Simulation summary

- C2CuN2Se2 (C2/m, No. 12): HSE06+D3(BJ) volume 17.6 Å³/atom
- TlAuPaTe4 (P21/m, No. 11): r2SCAN+rVV10 volume 30.6 Å³/atom
- AgInCr4Se8 (F-43m, No. 216): r²SCAN volume 22.4 Å³/atom
- LiGe2P3 (Imm2): HSE volume 20.3 Å³/atom
- Rb2CaNpO4 (P2/m, No. 10): r2SCAN+U volume 17.6 Å³/atom
- CdI2 (P3m1): r2SCAN+rVV10 volume 35.9 Å³/atom; vs measured: CdI2 (R-3m): volume 35.47 Å³/atom (diffraction)
- cubic BN: revPBE volume 6.0 Å³/atom; vs measured: volume 5.91 Å³/atom (diffraction)
- C8O4Se2 (Pnnm, No. 58), at 0.5 GPa: r2SCAN+D3(BJ) volume 14.3 Å³/atom; vs measured: C8O4Se2 (Pnnm) at ambient pressure: volume 15.39 Å³/atom (diffraction)
- PdSiP2 (Ima2): MACE-MPA-0 (machine-learned potential) volume 18.5 Å³/atom
- Fr2CuMoCl6 (Fm-3m): r2SCAN+U+rVV10 volume 26.0 Å³/atom
- CsTa2V4Sb6 (C2/m): r2SCAN+rVV10 volume 24.4 Å³/atom
- IrCoNi2Al4 (Pmmm, No. 47): r²SCAN volume 12.2 Å³/atom
- WCr10 (C2/m, No. 12): HSE volume 11.6 Å³/atom
- CaCu5-type SrCu5: r²SCAN volume 15.6 Å³/atom; vs measured: volume 16.21 Å³/atom (diffraction)
- RhAl3 (P63/mmc, No. 194): r²SCAN volume 15.2 Å³/atom
- La2Zn2Si3 (Cmcm, No. 63): r²SCAN volume 20.6 Å³/atom
- V3WMo4 (P4/mmm, No. 123): r²SCAN volume 14.7 Å³/atom
- Mo4RuPt2Ni (Amm2, No. 38): PET-OMat-S (machine-learned potential) volume 14.8 Å³/atom
- NaLa2InTe4 (P2/m, No. 10): HSE volume 36.4 Å³/atom
- CO (Pnma, No. 62): r2SCAN+D3(BJ) (remark: doubtful: two programs disagree under rVV10) volume 20.8 Å³/atom
- InGa2AlAs4 (Pmm2, No. 25): r2SCAN+D3(BJ) volume 23.8 Å³/atom
- NaAgGeS3 (Cc): r2SCAN+rVV10 volume 21.8 Å³/atom
- Ti2Li (I4/mmm, No. 139): OFR2 volume 18.1 Å³/atom
- CoPt4Ni3 (I4/mmm, No. 139): GGA-PBEsol volume 12.9 Å³/atom